Values from experiment

Sb7Pd20 (R-3, hexagonal axes, Z = 3, diffraction) | measured | conventional cell volume 1314 Å³
Cs2CuCl4 (Pnma, Z = 4, diffraction) | measured | conventional cell volume 919.8 Å³
Ce2RhIn8 (P4/mmm, Z = 1, powder X-ray diffraction) | measured | conventional cell volume 266.6 Å³
NbN (alloy, Fm-3m, Z = 4) | measured | conventional cell volume 83.97 Å³
Tm3Mn3Ga2Si (P-62m, 9 atoms per cell, diffraction) | measured | conventional cell volume 171.5 Å³
V (Im-3m, 2 atoms per cell, 300 K, diffraction) | measured | conventional cell volume 27.71 Å³
TbAl3 (R-3m, hexagonal axes, Z = 15) | measured | conventional cell volume 1157 Å³
ThB6 (cubic, Pm-3m, 7 atoms per cell) | measured | conventional cell volume 69.42 Å³
V3S4 (P63/m, 14 atoms per cell, 100 K, diffraction) | measured | conventional cell volume 236.4 Å³
NaCu2O2 (orthorhombic, Pnma, Z = 4, 300 K, Pnma setting, diffraction) | measured | conventional cell volume 237.8 Å³
Fe2B(PO4)3 (hexagonal, P63/m, 36 atoms per cell) | measured | conventional cell volume 413.8 Å³
C10H10Cl4N2Pt (C2/m, Z = 2, 173 K, diffraction) | measured | conventional cell volume 633.8 Å³
HoIn (Pm-3m, Z = 1, diffraction) | measured | conventional cell volume 53.75 Å³
MnCu2Sn (Fm-3m, 16 atoms per cell, diffraction) | measured | conventional cell volume 235.6 Å³
V3Si (Pm-3n, Z = 2, powder) | measured | conventional cell volume 105.2 Å³
Zr3Ir (I-42m, 32 atoms per cell, diffraction) | measured | conventional cell volume 658.9 Å³
Sr5Si3 (I4/mcm, Z = 4, 298 K, diffraction) | measured | conventional cell volume 1029 Å³
ErFe2Si2 (ThCr2Si2 type, I4/mmm, 10 atoms per cell) | measured | conventional cell volume 149.7 Å³
YNiBi (F-43m, 12 atoms per cell, powder XRD) | measured | conventional cell volume 263.1 Å³
MnAl2O4 (spinel, Fd-3m, Z = 8) | measured | conventional cell volume 565.8 Å³
LaN (Fm-3m, Z = 4, diffraction) | measured | conventional cell volume 149 Å³
Mn2SnO4 (spinel, Fd-3m, Z = 8) | measured | conventional cell volume 696.7 Å³
Sc4C3 (cubic, anti-Th3P4 type, I-43d, Z = 4, metal-rich side, in equilibrium with Sc2C, diffraction) | measured | conventional cell volume 374.5 Å³
URhSi (orthorhombic TiNiSi type, Pnma, 12 atoms per cell, Pnma setting) | measured | conventional cell volume 215.9 Å³